Computed values

crystal & symmetry & system & method & remark & result & measured \\
\hline
Hf(Se$_2$O$_5$)(SeO$_4$) & Cc & - & r²SCAN & - & effective mass of holes at 2° to the a-axis 3.6 mₑ; hole mass along the b-axis 8.9 mₑ; hole effective mass at 2 degrees from the direction perpendicular to the ab plane 12 mₑ & - \\
Ba$_3$Ta$_2$O$_8$(01$\bar{1}$2) surface & R$\bar{3}$m & outermost layer O, subsurface Ba & r²SCAN & - & calculated surface bandgap E$_g$ 4.56 eV & - \\
CuSnF$_6$ & P$\bar{1}$ & [010] axis strained uniaxially by -1.5% & CHGNet 0.3.0 (machine-learned potential) & - & volume 14.0 Å³/atom & unstrained CuSnF6 (P-1): volume 13.44 Å³/atom (diffraction) \\
CoCN2 & P63/mmc & - & r²SCAN-L & doubtful: a missing or small moment may come from starting with too little spin, or none & DOS within ~0.4 eV of E$_F$ 0.363 states/eV per atom & - \\
KMnPO$_4$ (potassium manganese phosphate) & P$\bar{1}$ & - & r²SCAN+U & - & G 17.3 GPa; elastic modulus (E) 44.3 GPa; negative ratio of transverse to axial strain 0.28; theoretical density 2.99 g/cm^3; bulk modulus −V(∂P/∂V) 30.7 GPa; A^U 0.86 & KMnPO4 (phase not stated): density 3.2 g/cm³ (single crystal, 293 K) \\
C$_3$H$_6$N$_2$O$_2$S & P2$_1$/c & - & r²SCAN+rVV10 shifted to the HSE06 gap & - & n(589 nm) at 65° from c 1.53; refractive index at 589 nm for light polarized along b 1.84; refractive index n at 18° from [100] (λ = 589 nm) 1.90 & - \\
Ag$_2$TiN$_2$ & P$\bar{3}$m1 & - & GGA-PBEsol & - & volume 12.1 Å³/atom & - \\
BaPbTi2O6 & I4mm & (110) surface & G0W0 from r²SCAN, with the vacuum from r²SCAN & from the mean of two faces 2.3 eV apart; a learned potential puts a cut that couldn't be used 0.21 J/m² lower & surface G₀W₀ ionization energy (IE) of the lowest-energy facet 5.86 eV; surface EA (G0W0) 2.17 eV & - \\
HfTaB4 & P6/mmm & (11-20) surface, 6.2 Å film & r²SCAN & - & work function φ 4.70 eV & - \\
CsCoScSe$_3$ & Cmcm & - & r²SCAN & - & Neel temperature 103 K; mean-field ordering temperature 219 K; Weiss constant θ -224 K; magnon bandwidth 44 meV; highest magnon speed 26 km/s & - \\
Dy$_6$TeO$_{12}$ & R$\bar{3}$ & - & r²SCAN & 4f moments left out & net spin moment 0.00 μ_B/atom & - \\
Pt$_3$Sn(111)–TiO$_2$(101) (anatase type) interface & - & - & r²SCAN+rVV10 & this method failed a lab check: a work of adhesion's change between two substrates & reversible work per unit area to separate the interface into two free surfaces 0.87 J/m^2; adhesion work (no more than twice the surface energy of the metal) 0.87 J/m^2; equilibrium contact angle 119 deg & - \\
FePaV$_2$O$_6$ & P1 & - & r²SCAN+U & - & E above hull 132 meV/atom; theoretical density 6.86 g/cm^3; formation energy E$_f$ calculated with spin–orbit coupling (SOC) -2.695 eV atom⁻¹ & - \\
ZrFe$_2$Cu & I4/mmm & - & r²SCAN & - & theoretical density 7.48 g/cm^3; formation energy ΔE$_{cp}$ relative to the most competing phases 198 meV/atom; cohesive energy 4.70 eV atom⁻¹; density of states at the Fermi energy 0.51 per eV per atom & - \\
bilayer with GaS on top of SnS & - & - & HSE06 with r²SCAN's spin-orbit shift & - & calculated band gap E$_g$ of the bottom layer 2.126 eV; calculated band gap E$_g$ of the top layer 3.297 eV & - \\
a-Al$_2$HfO$_5$ & - & substitutional N impurity at the O site (N$_{O}$), mean of the individual site values & r²SCAN & the same calculation in HSE06 failed its lab check; a learned potential made the glass & trap level E$_t$ − E$_v$ (1+/0) 0.65 eV; trap level E$_t$ − E$_v$ (0/1-) 1.34 eV; trap level E$_t$ − E$_v$ (1+/1-) 0.99 eV & - \\